1. wurtzite InAs [P63mc], (0001)-plane biaxial strain: -3%: BEEF-vdW mean atomic volume 28.9 A^3/atom; vs expt.: unstrained InAs (F-43m): volume = 27.79 Å³/atom (diffraction)
2. BaNiCo3O8 [R-3m]: r2SCAN+U mean atomic volume 13.6 A^3/atom
3. Gd3Si7 [Cmmm]: HSEsol mean atomic volume 18.7 A^3/atom
4. Cd0.9Zn0.1Te [P63mc], chemically disordered alloy: r2SCAN+rVV10 mean atomic volume 33.9 A^3/atom
5. RhCa4 [I41/amd]: r2SCAN meta-GGA mean atomic volume 34.0 A^3/atom
6. C12H12CdI2N2 [C2/c]: r2SCAN+rVV10 mean atomic volume 12.2 A^3/atom
7. Rh4Sm3Ge13 [Pm-3n]: r2SCAN meta-GGA mean atomic volume 18.4 A^3/atom
8. Mg3BiI3 [Pm]: DFT-LDA mean atomic volume 37.3 A^3/atom
9. UAs2 [P4/nmm]: PET-OMat (a learned potential that was trained on PBE), at its own relaxed structure and not DFT's mean atomic volume 21.2 A^3/atom; vs expt.: volume = 21.15 Å³/atom (diffraction)
10. PdCeSb [P63/mmc]: r2SCAN meta-GGA mean atomic volume 24.9 A^3/atom
11. GeSiSe3 [Imma]: r2SCAN meta-GGA mean atomic volume 25.8 A^3/atom
12. Ag3AsO4 [P-3m1]: r2SCAN meta-GGA mean atomic volume 14.7 A^3/atom; vs expt.: Ag3AsO4 (P-43n): volume = 14.31 Å³/atom (diffraction)